Calculations on pre-perovskite O$_3$PbTi with r2SCAN+rVV10 yield a magnetic moment of 0.0 Bohr magnetons per atom. With r2SCAN+rVV10, we obtain for Ba$_4$Cd$_3$S$_{10}$Tb$_2$ (space group Cmc2$_1$) an elastic stiffness constant C$_{44}$ of 21.3 GPa, an elastic stiffness constant C$_{55}$ of 32.1 GPa and an elastic stiffness constant C$_{66}$ of 28.5 GPa. Calculations on fcc Cu(100) covered by hexagonal Cd(0001), coincidence cell 4 with r2SCAN+rVV10 yield an interface separation energy of 2.11 J/m2, a shortest interatomic distance across the interface of 2.70 Å and a work function difference (Cd minus Cu) of -0.757 eV. Calculations on Fe3Al2Si4 (space group Cmcm) (at 600 K) with r²SCAN yield a lattice thermal conductivity along the a axis of 4.9 W/(m K), a lattice thermal conductivity along the b axis of 3.5 W/(m K) and a lattice thermal conductivity along [001] of 4.2 W/(m K). Calculations on Ca2Zn6Ga (space group P-3m1) with r²SCAN yield an average net Bader charge per Ca atom of 1.34 e, an average net Bader charge per Zn atom of -0.33 e and an average net Bader charge per Ga atom of -0.71 e. Calculations on As$_2$AuBa$_2$Li (space group P$\bar{6}$m2) with N12 yield a theoretical electronic band gap of 0.0 eV. Calculations on orthorhombic perovskite GaNdO$_3$ with HSE06+D3 (remark: 4f levels left out) yield a theoretical smallest direct gap of 5.99 eV. In the lab, it shows a smallest direct gap of 6.29 eV (generalized ellipsometry). Calculations on Pt in place of Ti at the interface of C49-TiSi2(010) on Si0.5Ge0.5(001) (1.62×10¹⁴ per cm²) with r²SCAN (remark: another sort of site lies lower; the Fermi level reaches a band edge; an idealized interface; this method failed its lab check) yield an n-type SBH of 0.55 eV and a hole Schottky barrier height of 0.04 eV. With HSE06, we obtain for BaCuFS (space group P4/nmm) a heat of formation of -2.2 eV/atom. With r²SCAN, we obtain for AlCu$_6$Ge (space group Pmm2) an elastic stiffness constant C$_{11}$ of 260 GPa, an elastic stiffness constant C$_{12}$ of 97.6 GPa, an elastic stiffness constant C$_{13}$ of 99.4 GPa, an elastic stiffness constant C$_{22}$ of 218 GPa, an elastic stiffness constant C$_{23}$ of 117 GPa and an elastic stiffness constant C$_{33}$ of 225 GPa. Calculations on AsBa$_2$F$_7$ (space group C2/c) with r2SCAN + SOC yield a spin splitting of the valence band of 0.00 meV, a k-linear spin-splitting coefficient of the valence band of 0.00 eV Å, a spin splitting Δ$_{CB}$ of 0.00 meV and a spin-splitting parameter α of the conduction band of 0.00 eV Å. Calculations on CaP$_2$RhRu (space group I$\bar{4}$m2) with r²SCAN yield an electron occupation of the 4d subshell per ruthenium atom of 7.5, a band center ε_4d − E$_F$ of occupied Ru states of -3.26 eV, an electron occupation of the 4d subshell per rhodium atom of 8.4, a band center ε_4d − E$_F$ of occupied Rh states of -3.83 eV, an electron occupation of the 3p subshell per phosphorus atom of 3.6 and a band center ε_3p − E$_F$ of occupied P states of -5.34 eV.